Calculated properties

With r²SCAN+rVV10, we obtain for Sr<sub>3</sub>Ir<sub>2</sub>O<sub>9</sub> (No. 8) a maximum local magnetic moment of 0.93 Bohr magnetons, a spontaneous magnetization of 0.00 T and a min(E<sub>non</sub>-FM) − E<sub>FM</sub> of -134 meV per magnetic atom. Calculations on griceite (lithium fluoride) (at 3 GPa) with DFT-PBEsol (remark: without LO-TO splitting) yield a highest optical phonon frequency at Γ of 338 cm^-1. Experimentally, LiF (Fm-3m) at ambient pressure has a highest zone-centre phonon of 305.2 cm⁻¹. With r²SCAN+rVV10, we obtain for RbAu<sub>3</sub>Br<sub>4</sub> (No. 12) an atomic volume of 30.0 Å^3/atom. Calculations on the (110) face of VFe<sub>2</sub>Co (No. 123) (6.1 Å film) with DFT-PBEsol (remark: doubtful) yield a total magnetic moment per atom of 1.11 μ_B/atom. Calculations on EuZnSi (No. 194) with DFT (r2SCAN) yield an atomic volume of 22.0 Å^3/atom. Experiment gives it a volume of 23.02 Å³/atom (diffraction). With DFT (r2SCAN), we obtain for PtInSn (No. 216) a spectral width of the hyperbolic region of 0.00 eV, a chroma √(a*² + b*²) of 7, a CIE L* of 75, a CIE a* of -1, a b* (yellowness/blueness) of -7 and a lowest plasma energy ħω_p over all polarisations of 6.79 eV. With PET-OMat-S (machine-learned potential), we obtain for CuPt-ordered Ga2AsSb (R3m) an atomic volume of 26.9 Å^3/atom. With DFT (r2SCAN), we obtain for δ-titanium nitride an electron-phonon resistivity at 300 K of 16.5 uOhm cm. As measured, it has a resistivity of 25 μΩ cm (face-centred cubic, 298 K).